First-principles data

In the lab, Ca (cubic, Fm-3m) shows a density of 1.54 g/cm³. Calculations on hcp Ca with r²SCAN yield a density of 1.53 g/cm³.
Calculations on TiRu$_{2}$Be (Fm$\bar{3}$m, No. 225) with r²SCAN yield a density of 8.48 g/cm³, a cohesive energy of 5.70 eV/atom and a states at Fermi level of 1.13 per eV per atom.
Calculations on GeBrCl (Pmn2$_{1}$, No. 31) with rev-vdW-DF2 yield a volume of 28.1 Å³ per atom.
With DD-RSH-CAM with spin-orbit coupling, we obtain for CsCl-type CsBr (Pm$\bar{3}$m, No. 221) a calculated excess of the least direct gap over the band gap by DD-RSH-CAM of 0.00 eV.
With r²SCAN, we obtain for LiMgPO4 (Pnma) a density of 3.01 g/cm³, an energy above competing phases of -19 meV/atom and a cohesive energy of 5.35 eV/atom.
Calculations on Sr$_{3}$La$_{2}$Sn$_{3}$ (P6$_{3}$/mcm, No. 193) with r²SCAN yield a magnetic moment of 0.00 μB per atom.
With LDA, we obtain for B2 YIr (Pm-3m) a density of states within about 0.4 eV of the Fermi level of 0.397 states/eV per atom.
As measured, CaS (Fm-3m) has a volume of 23.03 Å³/atom (diffraction). Calculations on rock-salt CaS (Fm-3m) with GGA-PBEsol yield a volume of 22.5 Å³ per atom.
With PET-MAD-S 1.6+D3(BJ) (machine-learned potential), we obtain for ScAlN2 (P-4m2) (-2.4% biaxial strain in the (001) plane) a lowest optical phonon at the zone centre (negative if imaginary) of 268.7 cm⁻¹.
With mBJ, we obtain for Ruddlesden-Popper Ba$_{2}$SnO$_{4}$ a calculated band gap of 4.24 eV.
In experiments on ScRu (Pm-3m), the Young's modulus is 155 GPa (B2). With PET-OMAD-S (machine-learned potential), we obtain for B2 ScRu a shear modulus (Hill average) of 48.80 GPa, a Young's modulus (Hill average) of 131.3 GPa, an elastic constant C11 of 227.2 GPa, an elastic constant C12 of 98.07 GPa, an elastic constant C44 of 40.43 GPa and a highest zone-centre vibration of the computed cell of 270.1 cm⁻¹.
With r2SCAN+U, we obtain for Ba$_{3}$Y$_{2}$Fe$_{3}$O$_{12}$ (R3, No. 146) a density of 5.81 g/cm³, an energy above competing phases of 115 meV/atom and a states at Fermi level of 0.16 per eV per atom.